Task: estimate the r2SCAN+rVV10 result for chalcopyrite InAgS<sub>2</sub>.
Answer: cell volume per atom 24.2 Å³/atom
In experiments on InAgS2 (I-42d), the volume is 24.16 Å³/atom (diffraction).